First-principles data

Crystal & Symmetry & System & Functional & Result & observed \\
\hline
RbVWO₆ & Cc & element: Rb & a learned potential, harmonic, on a structure that the potential relaxed and DFT didn't & first phononic band gap edge ratio from a machine-learned interatomic potential (upper/lower, 1 when there is no gap) 1.04; ZPE (MLIP) 69.7 meV/atom; vibrational entropy at 298 K by a learned potential 200.7 J/(mol K); Rb phonon band center (MLIP) 56 cm^-1; single-axis rms vibrational amplitude of rubidium at 298 K with a machine learning interatomic potential 0.181 Å & - \\
hexagonal SrAgAs & P6$_{3}$/mmc & element: Ag & PET-OMAD, harmonic (on a structure that the potential relaxed and DFT didn't) & first phononic band gap edge ratio from a machine-learned interatomic potential (upper/lower, 1 when there is no gap) 1.08; ZPE (MLIP) 21.1 meV/atom; vibrational entropy at 298 K by a learned potential 128.1 J/(mol K); harmonic phonon heat capacity at 298 K calculated with a machine-learned potential 72.6 J/(mol K); Ag phonon band center (MLIP) 100 cm^-1; single-axis rms vibrational amplitude of silver at 298 K with a machine learning interatomic potential 0.113 Å & - \\
monoclinic Cd$_{3}$Fe(SO$_{4}$)$_{4}$ & Pm & element: Fe & PET-OMat, harmonic (on a structure that the potential relaxed and DFT didn't) & first phononic band gap edge ratio from a machine-learned interatomic potential (upper/lower, 1 when there is no gap) 1.38; ZPE (MLIP) 82.5 meV/atom; vibrational entropy at 298 K by a learned potential 509 J/(mol K); harmonic phonon heat capacity at 298 K calculated with a machine-learned potential 410 J/(mol K); Fe phonon band center (MLIP) 147 cm^-1 & - \\
cubic Sr$_{2}$Si (distrontium silicide) & Fm$\bar{3}$m & element: Sr & a learned potential, harmonic, on a structure that the potential relaxed and DFT didn't & first phononic band gap edge ratio from a machine-learned interatomic potential (upper/lower, 1 when there is no gap) 1.15; ZPE (MLIP) 23.9 meV/atom; vibrational entropy at 298 K by a learned potential 120.3 J/(mol K); Sr phonon band center (MLIP) 97 cm^-1; single-axis rms vibrational amplitude of strontium at 298 K with a machine learning interatomic potential 0.119 Å & - \\
tetragonal NaAgGa$_{2}$Se$_{4}$ & I$\bar{4}$ & element: Ag & a learned potential, harmonic, on a structure that the potential relaxed and DFT didn't & first phononic band gap edge ratio from a machine-learned interatomic potential (upper/lower, 1 when there is no gap) 1.08; ZPE (MLIP) 28.1 meV/atom; vibrational entropy at 298 K by a learned potential 311.2 J/(mol K); Ag phonon band center (MLIP) 69 cm^-1; single-axis rms vibrational amplitude of silver at 298 K with a machine learning interatomic potential 0.186 Å & - \\
orthorhombic K$_{2}$O$_{2}$ (potassium peroxide) & Immm & - & a learned potential, harmonic, on a structure that the potential relaxed and DFT didn't & first phononic band gap edge ratio from a machine-learned interatomic potential (upper/lower, 1 when there is no gap) 2.39; ZPE (MLIP) 43.8 meV/atom; vibrational entropy at 298 K by a learned potential 113.6 J/(mol K) & - \\
orthorhombic SbTeBr & Pnma & - & a learned potential, harmonic, on a structure that the potential relaxed and DFT didn't & first phononic band gap edge ratio from a machine-learned interatomic potential (upper/lower, 1 when there is no gap) 1; ZPE (MLIP) 18.4 meV/atom; vibrational entropy at 298 K by a learned potential 140.7 J/(mol K) & - \\
KNaAl2Si6O16 & P1 & - & a learned potential, harmonic, on a structure that the potential relaxed and DFT didn't & first phononic band gap edge ratio from a machine-learned interatomic potential (upper/lower, 1 when there is no gap) 1.01; ZPE (MLIP) 96.1 meV/atom; vibrational entropy at 298 K by a learned potential 424 J/(mol K) & - \\
trigonal PbBi$_{3}$F$_{2}$ & P$\bar{3}$m1 & - & a learned potential, harmonic, on a structure that the potential relaxed and DFT didn't & first phononic band gap edge ratio from a machine-learned interatomic potential (upper/lower, 1 when there is no gap) 1.03; ZPE (MLIP) 20.5 meV/atom; vibrational entropy at 298 K by a learned potential 288.6 J/(mol K) & - \\
La2Nb3Ge4 & Pnma & element: Ge & a learned potential, harmonic, on a structure that the potential relaxed and DFT didn't & first phononic band gap edge ratio from a machine-learned interatomic potential (upper/lower, 1 when there is no gap) 1.06; ZPE (MLIP) 31.0 meV/atom; vibrational entropy at 298 K by a learned potential 291.6 J/(mol K); Ge phonon band center (MLIP) 179 cm^-1; single-axis rms vibrational amplitude of germanium at 298 K with a machine learning interatomic potential 0.070 Å & - \\
triclinic C$_{3}$H$_{4}$SeS & P$\bar{1}$ & - & a learned potential, harmonic, on a structure that the potential relaxed and DFT didn't & first phononic band gap edge ratio from a machine-learned interatomic potential (upper/lower, 1 when there is no gap) 1.34; ZPE (MLIP) 178.9 meV/atom; vibrational entropy at 298 K by a learned potential 153.0 J/(mol K) & - \\
orthorhombic CuS$_{2}$ (copper disulfide) & Pnnm & element: Cu & a learned potential, harmonic, on a structure that the potential relaxed and DFT didn't & first phononic band gap edge ratio from a machine-learned interatomic potential (upper/lower, 1 when there is no gap) 1.76; ZPE (MLIP) 39.2 meV/atom; vibrational entropy at 298 K by a learned potential 90.0 J/(mol K); Cu phonon band center (MLIP) 123 cm^-1; single-axis rms vibrational amplitude of copper at 298 K with a machine learning interatomic potential 0.108 Å & - \\
cubic Nd$_{2}$ZnGa & Fm$\bar{3}$m & - & a learned potential, harmonic, on a structure that the potential relaxed and DFT didn't & first phononic band gap edge ratio from a machine-learned interatomic potential (upper/lower, 1 when there is no gap) 1; ZPE (MLIP) 19.1 meV/atom; vibrational entropy at 298 K by a learned potential 178.8 J/(mol K) & - \\
tetragonal KCdSb & P4/nmm & element: K & a learned potential, harmonic, on a structure that the potential relaxed and DFT didn't & first phononic band gap edge ratio from a machine-learned interatomic potential (upper/lower, 1 when there is no gap) 1; ZPE (MLIP) 18.5 meV/atom; vibrational entropy at 298 K by a learned potential 135.9 J/(mol K); K phonon band center (MLIP) 111 cm^-1; single-axis rms vibrational amplitude of potassium at 298 K with a machine learning interatomic potential 0.143 Å & - \\
RbLa2CuTeS3 & Cmcm & element: Cu & a learned potential, harmonic, on a structure that the potential relaxed and DFT didn't & first phononic band gap edge ratio from a machine-learned interatomic potential (upper/lower, 1 when there is no gap) 1.04; ZPE (MLIP) 26.7 meV/atom; vibrational entropy at 298 K by a learned potential 312.8 J/(mol K); Cu phonon band center (MLIP) 95 cm^-1; single-axis rms vibrational amplitude of copper at 298 K with a machine learning interatomic potential 0.143 Å & - \\
Pb3O4 & Pbam & - & PET-MAD, harmonic (on a structure that the potential relaxed and DFT didn't) & first phononic band gap edge ratio from a machine-learned interatomic potential (upper/lower, 1 when there is no gap) 1.09; ZPE (MLIP) 44.6 meV/atom; vibrational entropy at 298 K by a learned potential 213.5 J/(mol K); harmonic phonon heat capacity at 298 K calculated with a machine-learned potential 151.2 J/(mol K) & Pb3O4 (P42/mbc): heat capacity = 146.9 J/(mol K) (298.15 K, evaluated table of thermochemical data); Pb3O4 (tetragonal, P42/mbc): standard entropy = 211 J/(mol K) \\